DFT results

DFT-PBEsol gives orthorhombic indium orthotantalate (InTaO4) [Cmcm] a V/N of 14.8 Å³ per atom. Measurements on InTaO4 (P2/c) find a volume of 11.98 Å³/atom (diffraction).
DFT-r2SCAN gives Ta [Pm-3n] a V/N of 18.5 Å³ per atom. Experiment gives Ta (P-421m) a volume of 18.44 Å³/atom (295 K, diffraction).
PET-MAD-S 1.6 (machine-learned potential) gives rhombohedral SrTiCl6 (strontium titanium chloride) [R-3m] a V/N of 33.5 Å³ per atom.
r²SCAN+SOC gives HfNi6Sb [P4/mmm] a V/N of 12.6 Å³ per atom.
PBE+D3 predicts that Ca2AlTaO6 [P21/c] has a V/N of 11.1 Å³ per atom.
DFT (LDA) gives trigonal Ga3AsSb2 [P3m1] (at 8 GPa) a V/N of 23.4 Å³ per atom.
DFT-PBEsol predicts that monoclinic Sr2CaSnTe4 (strontium calcium tin telluride) [P2/m] has a V/N of 33.8 Å³ per atom.
r²SCAN+rVV10 gives LaCoSn2Bi [P4/mmm] a V/N of 25.1 Å³ per atom.
DFT-PBEsol gives cubic intermetallic PtIrAl2 [Fm-3m] a V/N of 13.9 Å³ per atom.
DFT-r2SCAN gives V2Pd8Cu [C2/m] a V/N of 14.4 Å³ per atom.
DFT-r2SCAN gives orthorhombic Rb3AuH4 (rubidium gold hydride) [Pmmn] a V/N of 21.0 Å³ per atom.
DFT-r2SCAN predicts that orthorhombic CaSnBi2O8 (calcium tin bismuth oxide) [Cmmm] has a V/N of 13.7 Å³ per atom.